First-principles data

formula  symmetry  case  lab value  theory  remark  result
hexagonal Co3LuB2  P6/mmm  -  volume 10.77 Å³/atom (diffraction)  HSE06  -  cell volume per atom 10.9 Å³/atom
Cs2OsCl5F  I4mm  -  -  r²SCAN+rVV10  -  maximum local spin magnetic moment μ_spin within a sphere 0.92 μB
chalcopyrite AlCuSe2  I-42d  (110) surface, AlCuSe2 termination above AlCuSe2, from the bulk band edges  -  HSE06  -  surface IP 5.98 eV
trigonal CoBiTeO6  P-31c  -  -  r²SCAN+U  -  magnitude of the Co quadrupole coupling constant 2.62 MHz; frequency of the uppermost Co NQR line 0.562 MHz; electric field gradient V_zz at Te 4.77 ×10²¹ V/m²; quadrupole asymmetry parameter for tellurium 0.00; electric field gradient V_zz at O -11.0 ×10²¹ V/m²; quadrupole asymmetry parameter for oxygen 0.65
cubic SnFe3  Pm-3m  -  SnFe3 (P63/mmc): net moment 1.7 μB/atom (at 2 K, by SQUID magnetometry, on a single crystal)  r2SCAN  -  magnetization M 1.98 μ_B/atom
tetragonal Be2RaN2  I4/mcm  -  -  r2SCAN  -  electric field gradient V_zz at Ra -51.2 ×10²¹ V/m²; quadrupole asymmetry parameter for radium 0.00; electric field gradient V_zz at Be 1.26 ×10²¹ V/m²; quadrupole asymmetry parameter for beryllium 0.10; magnitude of the Be quadrupole coupling constant 1.62 MHz; frequency of the uppermost Be NQR line 0.810 MHz
interface of GaAs with AlP0.75Sb0.25 grown on GaAs(001)  -  -  -  HSE06 with spin–orbit coupling  -  valence band offset E_v(GaAs) − E_v(AlP0.75Sb0.25) 0.357 eV; theoretical energy gap of GaAs 1.304 eV; theoretical energy gap of AlP0.75Sb0.25 1.504 eV
tetragonal VCaO2  I4_1/amd  start: HSE06  -  DFT (HSE06)  -  bandgap of the HSE06 calculation used as input to G0W0 3.38 eV
hexagonal Rh6ScSi4  P-6m2  -  -  r2SCAN  metallic, and in good metals electrons carry most of the heat  bulk/shear modulus ratio 2.42; P-wave velocity V_P 6.48 km s⁻¹; transverse wave speed c_T 3.34 km s⁻¹; average speed of sound 3.74 km s⁻¹; Debye temperature 462 K; κ_ph,min 1.3 W/(m K)
orthorhombic PdCa2O4  Cmmm  -  -  r²SCAN+D3(BJ)  -  lowest q = 0 optical phonon frequency ν_opt (minus sign if imaginary) 130.9 cm⁻¹; relative permittivity ε_r (electronic contribution, averaged over directions) 4.602; static refractive index n(0) averaged over directions 2.145
InGeSe  R-3m  -  -  r²SCAN+rVV10  -  cell volume per atom 27.3 Å³/atom
WTeS  F-43m  -  -  r2SCAN  -  wavelength at the reflectance minimum 660 nm; reflectivity at the dip wavelength 23 %
Sr2YCu2NiO7  Ima2  -  -  r²SCAN+U  -  single-crystal elastic constant C44 65.7 GPa; single-crystal elastic constant C55 48.3 GPa; single-crystal elastic constant C66 51.0 GPa
tetragonal CuCaGe3  I4mm  -  -  r2SCAN  -  electric field gradient V_zz at Ca 0.41 ×10²¹ V/m²; quadrupole asymmetry parameter for calcium 0.00; magnitude of the Ca quadrupole coupling constant 0.408 MHz; frequency of the uppermost Ca NQR line 0.087 MHz; electric field gradient V_zz at Cu -1.79 ×10²¹ V/m²; quadrupole asymmetry parameter for copper 0.00
cubic NiMoHf2  Fm-3m  -  -  r2SCAN  -  real part of the dielectric function at 633 nm -4.7; imaginary part of the dielectric constant at a wavelength of 633 nm 19
orthorhombic GaAg7  Pmmm  -  -  GFN1-xTB (tight binding)  -  B_0 96 GPa
orthorhombic Sn3Mg4  Immm  strained +3.6% in shear between [100] and [010]  -  HSE06  -  theoretical bandgap 0.00 eV
CaMgIn3  I-4m2  -  -  r2SCAN  -  D(E_F) 0.22 per eV per atom
wurtzite InP  P6_3mc  -  InP (cubic, F-43m): zone-centre LO phonon 10.34 THz; InP (zincblende, F-43m): Debye temperature 321 K (300 K)  r²SCAN+rVV10  -  ω_max 346 cm⁻¹; highest long-wavelength LO phonon frequency ω_LO 343 cm⁻¹; ⟨ω_ph⟩ 207 cm⁻¹; Debye temperature from the mean phonon frequency 397 K; largest gap in the vibrational density of states (VDOS) 128 cm⁻¹; ZPE 38.5 meV atom⁻¹
InGe2NbO8  I-4m2  -  -  PBEsol  -  m_e* 1.29 m0
monoclinic Ag2NaGeF8  P2/m  -  -  r²SCAN+rVV10  -  energy above the ground-state hull 57 meV atom⁻¹; cohesive energy (E_coh) 3.72 eV/atom; density ρ 4.61 g/cc
Ni3Ge0.25Fe0.75  Pm-3m  random alloy  -  r2SCAN  -  mean nearest-neighbour Ni–Ge distance 2.50 Å; mean nearest-neighbour Ni–Fe distance 2.49 Å
orthorhombic SmCsSiS4  P2_12_12_1  vacant Cs site (VCs), in the growth limit that most favours this defect  -  r²SCAN+rVV10 with HSE06 band edges  further charges may be stable  ΔE_f(q = 0) with the Fermi energy at the VBM 1.23 eV; ΔE_f(q = -1) with the Fermi energy at the VBM 1.92 eV
orthorhombic Mg4Ca  Immm  -  -  r2SCAN  -  Mg–Mg nearest-neighbor distance 3.01 Å; nearest-neighbour Ca–Mg distance 3.47 Å